First-principles data

GaYO₃ (No. 148) / HSE06 / calculated band gap 5.7 eV
Au₂SrF₈ (No. 97) / HSE06 / calculated band gap 4.4 eV
Tl₅PS₄F₂ (No. 38) / HSE06 / calculated band gap 2.2 eV
TiZr₂SiO₈ (No. 21) / TPSS / calculated band gap 2.7 eV
ZnBa₂F₆ (No. 139) / HSE06 / calculated band gap 7.3 eV
Al₄Pt₂V (No. 166), uniaxial strain ∥ [11̄00]: +3% / HISS (remark: not the ground state) / calculated band gap 0.0 eV
MgTiCl6 (P-3) / HISS / calculated band gap 3.6 eV
Y₃LaCa₄Se₈ (No. 166) / r2SCAN+rVV10 / calculated band gap 0.0 eV
C₇H₇N₃OS (No. 2) / r2SCAN+rVV10 / calculated band gap 3.0 eV
spinel CdCr2S4 (Fd-3m) / HSE06+D3 (remark: D3 may have made this false) / calculated band gap 1.9 eV; vs lab value: optical gap 1.6 eV (spinel, 298 K)
stannite CdCu₂SiTe₄ (No. 121) / DD-r2SCANH with spin-orbit coupling / calculated band gap 1.0 eV
CaRb₆Br₈ (No. 148) / HSE06 / calculated band gap 5.4 eV
C₁₅H₁₀ClNO₄S (No. 2) / HSE06 / calculated band gap 2.7 eV
AuBiS2 (R-3m), +0.75% biaxial strain in the (0001) plane / HSE06 / calculated band gap 1.2 eV
Rb₂KCs₃Se₆ (No. 44), lattice parameters set to Cs₃KRb₂S₆ values / B1WC / calculated band gap 2.4 eV
barium zincate (No. 63), biaxially strained by +2% in the (010) plane / HSE06 / calculated band gap 3.7 eV
CuAgIrTi (No. 216), lattice parameters set to TiIrPdCu values / HSE12s / calculated band gap 0.0 eV
AlYC (No. 63) / rev-vdW-DF2 / calculated band gap 0.0 eV
Rh5Sn (Cmmm), (010) surface, 17.4 Å film / HSE06 / calculated band gap 0.0 eV
ordered CdS₀.₅Se₀.₅ (No. 160) / HSEsol / calculated band gap 1.5 eV
MnSiPO (No. 26) / HSE06 / calculated band gap 0.5 eV
FeLa₂O₅ (No. 62) / HSE06 / calculated band gap 0.8 eV
Zn₂RbCsP₂ (No. 164) / HSE06 / calculated band gap 1.3 eV
barium monoferrite (No. 36) / HSE06 / calculated band gap 4.7 eV
TiSiC₂ (No. 156), uniaxial strain ∥ [0001]: -1% / GLLB-SC / calculated band gap 2.1 eV
BVO (No. 63) / HSE06 / calculated band gap 3.2 eV
SnIr₆ScB (No. 216) / HSE06 / calculated band gap 0.0 eV
GaTlLi₂Se₄ (No. 82) / HSE06 / calculated band gap 2.2 eV
AuSe₂ (No. 11) / HSE06 / calculated band gap 0.0 eV
Pu₂NiRbS₄ (No. 63) / HSE06 / calculated band gap 0.1 eV
K2PtI6 (P4/mnc) / HSE06@PBE / calculated band gap 1.4 eV; vs lab value: optical gap 1.36 eV (powder)
MgLa3Al2 (P4/mmm), (110) surface, 7.9 Å film / mBEEF / calculated band gap 0.0 eV